At the DFT (r2SCAN) level, ScHfFeRh (P4mm) shows a magnetic moment of 0.00 μB/atom.

According to TM, SrSnN (P4/nmm) has a formation energy of -0.59 eV/atom.

At the DFT (r2SCAN) level, Y$_3$GaC (Pm$\bar{3}$m) shows an electrons per atom (filled shells, Y 4d) of 1.9, an electrons per atom (filled shells, Ga 4s) of 1.2, a band centre from the Fermi level (filled shells, Ga 4s) of -5.58 eV, an electrons per atom (filled shells, Ga 4p) of 2.7, a band centre from the Fermi level (filled shells, Ga 4p) of -1.03 eV and an electrons per atom (filled shells, C 2p) of 3.4.

According to r2SCAN+rVV10, rhombohedral Ga$_2$O$_3$(0001) with an Ag(111) overlayer has a shortest distance across of 2.59 Å and an interface dipole of -0.544 eV.

According to DFT (r2SCAN), Nb$_5$Cr$_4$Al (P4/mmm) has a volume of 15.3 Å³/atom.

At the r2SCAN+rVV10 level, BaSr$_2$In$_2$Sb$_4$ (C2/m) shows an interband ε2 (3 eV) of 14 and an interband ε2 (5 eV) of 7.6.

According to DFT (r2SCAN), Li$_2$Nb$_4$O$_{11}$ (C2/c) has a field gradient Vzz (Li) of 0.055 ×10²¹ V/m², a field gradient's asymmetry (Li) of 0.97, a quadrupole coupling size (Li) of 0.053 MHz and a highest NQR line (Li) of 0.031 MHz.

At the hybrid DFT (HSE06) level, Ru-site Bi in ordered Ba$_{0.5}$Sr$_{0.5}$RuO$_3$ (I$\bar{4}$2m) (1 of 6 replaced) shows a net spin moment of the cell of 11 μB and a largest spin moment on one atom of 1.757 μB.

At the r2SCAN+rVV10 level, Tm(OH)$_2$Br (P2$_1$/m) (remark: 4f levels left out) shows an energy above hull of 0.0 meV/atom and a density of 6.48 g/cm³.

According to hybrid DFT (HSE06), Mg$_8$Ni$_3$Mn$_2$O$_{13}$ (P1) (temperature: 300) has a share of the heat-carrying phonons' scattering that is by four-phonon collisions at 300 K by the Boltzmann equation in HSE06 of 3.0 % and a free path beyond which half of the heat is carried at 300 K by the Boltzmann equation in HSE06 of 82.1 nm.

According to DFT (r2SCAN), the (211) surface of Ca3Hg2 (P4/mbm) has a work function of 3.02 eV.

According to DFT (r2SCAN), HfMnRu$_2$ (P4/mmm) has a magnetic moment of 0.86 μB/atom.

At the DFT (r2SCAN) level, SrCaHf$_3$O$_8$ (Cm) shows a density of 6.920 g/cm³, a mean distance to the nearest neighbour of 2.112 Å, a lattice constant a of 11.55 Å, a lattice constant b of 6.490 Å, a lattice constant c of 5.418 Å and a β of the conventional cell of 110.8 °.

According to DFT (r2SCAN), Cs$_2$Ti(IO$_3$)$_6$ (R$\bar{3}$) has a distance to the next valence band of 0.14 eV.

According to r2SCAN+rVV10, BaHgPaBr$_6$ (P$\bar{3}$1c) has an electron effective mass of 36.00 m_e.

At the r2SCAN+U level, NiTa$_2$Te$_2$O$_{10}$ (P$\bar{1}$) shows an electron effective mass of 1.40 m_e.

At the HSE06 + spin-orbit coupling level, mobile electrons in orthorhombic Sb$_2$Se$_3$ shows a Seebeck coefficient at 900 K (doping 1e+18 per cm³) of -622 μV/K, a Seebeck coefficient at 900 K (doping 1e+19 per cm³) of -427 μV/K, a Seebeck coefficient at 900 K (doping 1e+20 per cm³) of -232 μV/K and a Seebeck coefficient at 900 K (doping 1e+21 per cm³) of -73 μV/K.

At the DFT (r2SCAN) level, GdAuAs$_2$ (Pnma) shows a volume of 21.0 Å³/atom.

According to HSE06+D3, As$_2$S$_3$ (P$\bar{1}$) ((001) in-plane biaxial strain of +2%) has a volume of 26.6 Å³/atom. Experiment gives unstrained As2S3 (P-1) a volume of 24.42 Å³/atom (diffraction).

At the DD-RSH-CAM level, Ge-site Al in ordered Ge$_{0.4375}$Si$_{0.5625}$ (Pm) (1a (0.63, 0, 0.63)) shows a transition level above valence band (0/-1) of 0.02 eV and a transition level below conduction band (0/-1) of 0.90 eV.

At the r2SCAN-L level, HfTi$_2$Se$_6$ (C2/m) shows a density of states within about 0.2 eV of the Fermi level of 0.154 states/eV per atom.

According to r2SCANh, CaGa$_2$Se$_4$ (Fddd) has a calculated least direct gap of 3.09 eV, a calculated band gap with spin-orbit coupling of 2.98 eV, a density of 4.63 g/cm³ and an energy above competing phases of -10 meV/atom. In experiments on CaGa2Se4 (Fddd), the density is 4.68 g/cm³ (BaIn2Se4 type, directly measured density).

According to r2SCAN+rVV10, C$_{30}$H$_{22}$Co$_2$N$_4$O$_{10}$ (P$\bar{1}$) has a bulk over shear modulus of 2.35, a longitudinal sound speed of 4.17 km/s, a transverse sound speed of 2.17 km/s, a mean sound speed of 2.43 km/s, a Debye temperature of 342 K and a minimum lattice thermal conductivity of 1.1 W/(m K).

According to DFT-PBEsol, Zn$_2$LaBiO$_6$ (R$\bar{3}$) ([11$\bar{2}$0], [1$\bar{1}$00] shear strain component = +3.6%) has an electron effective mass of 0.46 m_e.